Ca2AlF7 (Pnma) was studied in DFT (r2SCAN), where its K_0 equals 78 GPa. Within DD-PBE0, wurtz-stannite Ag2CdSiS4 (+1.2% biaxial strain in the (010) plane) is found to have a computed smallest valence-to-conduction band gap at the same k-point of 2.332 eV. Experiment gives unstrained Ag2CdSiS4 (Pmn21) a band gap of 2.56 eV (powder, diffuse reflectance). BaNbS3 (Pm-3m) was studied in rMS-RPBEl, where its V/N equals 23.5 Å³ per atom. Within r²SCAN+rVV10, Fd-3m Mg2GeO4(111) on P63/mmc MoSe2(0001) is found to have an ideal work of separation of 0.452 J/m2, a shortest film–substrate distance of 2.95 Å and a potential step due to the interface dipole of 0.431 eV. ZrMn2Pd9 (P4/mmm) was studied in DFT-PBEsol, where its formation energy from the elements equals -0.42 eV/atom. ErMn2O5 (Pbam) (at 600 K) was studied in r²SCAN+U, where its frequency ω at which the normalized cumulative κ_L reaches 50% equals 64 1/cm and its frequency ω at which the normalized cumulative κ_L reaches 90% equals 240 1/cm. Mg3MoO6 (R3) was studied in DFT (r2SCAN), where its lattice constant a equals 5.118 Å, its lattice parameter c equals 13.79 Å, its crystallographic density D_x equals 4.218 g/cm^3 and its mean NN distance equals 1.951 Å. Within DFT (LDA), HfAgF6 (Fm-3m) (remark: doubtful: it includes the strain energy of another functional's geometry) is found to have a formation energy from the elements of -2.84 eV/atom. Within DFT (r2SCAN), RhPt2Al2 (Cmmm) is found to have a density of states at the Fermi level with spin-orbit coupling of 0.23 per eV per atom and a cohesive energy including spin-orbit coupling of 5.49 eV/atom. Within DFT (r2SCAN), NaH2PO4·H2O (Pna21) is found to have an electron Fröhlich parameter α_e of 3.02, a conduction-band polaron binding energy of 211 meV, an effective mass of the electron polaron of 1.0 m0 and an effective longitudinal optical phonon frequency of 67 meV. Within r²SCAN+D4, GaAl3Sb3As (Pmm2) is found to have a directional harmonic mean hole mass ⟨1/m_h*⟩⁻¹ of 0.182 m0, a highest phonon frequency at q = 0 for the cell used in the calculation of 351.6 1/cm and a formation energy referenced to the Pmm2 phases of GaAl3As4 and GaAl3Sb4 of 30.13 meV atom⁻¹. NiSc2N2 (I4/mmm) was studied in DFT (r2SCAN), where its CIE 1976 lightness equals 60, its color coordinate a* equals -4, its b* equals 5 and its chroma in the CIE L*a*b* colour space equals 7. Cs3TlIn2O6 (C2/m) was studied in TM, where its formation energy referenced to the R-3m phases of CsTlO2 and CsInO2 equals 0.304 meV atom⁻¹. Within DFT (r2SCAN), a random mixed crystal of TiMgRh (I4/mmm) is found to have a formation energy from the elements of -0.45 eV/atom. Within DFT (r2SCAN), Sr2Au6Al3 (R-3c) is found to have an average Sr Bader charge of 1.46 e, an average Au Bader charge of -1.28 e and an average Al Bader charge of 1.59 e. Within DFT (r2SCAN), PbLa4Te3 (I4/mmm) is found to have a K_0 of 55 GPa. BeCuAgSiS4 (I-4) was studied in PBEsol+D3 (remark: doubtful: it includes the strain energy of another functional's geometry), where its formation energy referenced to the I-42m phases of BeCu2SiS4 and BeAg2SiS4 equals -9.867 meV atom⁻¹. Within DFT (r2SCAN), Ag3Sb4S8 (C2/m) is found to have a computed E_g^SOC of 0.00 eV. Within DFT (r2SCAN), SrMg6In4 (P-6m2) is found to have a formation energy from the elements of -0.23 eV/atom. Within r²SCAN+rVV10, InTe (Pm-3m) (remark: has imaginary modes) is found to have a min. phonon freq. (imag. as negative) of -112 1/cm and a phonon cut-off frequency ν_max of 87 1/cm. Within r²SCAN+rVV10, Ga2Te2S (Cc) is found to have an average Ga Bader charge of 0.88 e, an average Te Bader charge of -0.44 e and an average S Bader charge of -0.87 e. Within DFT (r2SCAN), Sr2Bi2O5 (P21/m) is found to have a hole effective mass along [001] of 0.48 m0 and a hole eff. mass (b direction) of 4.2 m0. Within DFT (r2SCAN), BaW2TeO9 (P21) is found to have a √⟨u²⟩ per Cartesian component for Ba at 298 K of 0.115 Å, a √⟨u²⟩ per Cartesian component for W at 298 K of 0.076 Å, a √⟨u²⟩ per Cartesian component for Te at 298 K of 0.081 Å and a √⟨u²⟩ per Cartesian component for O at 298 K of 0.104 Å. Within DFT (r2SCAN), Y11In6Ge4 (I4/mmm) is found to have an electron occupation of the 4d subshell per yttrium atom of 2.0, an occupied Y 4d band center relative to the Fermi level of -1.70 eV, an electron occupation of the 5s subshell per indium atom of 1.1, an occupied In 5s band center relative to the Fermi level of -5.49 eV, an electron occupation of the 5p subshell per indium atom of 2.4 and an occupied In 5p band center relative to the Fermi level of -1.86 eV.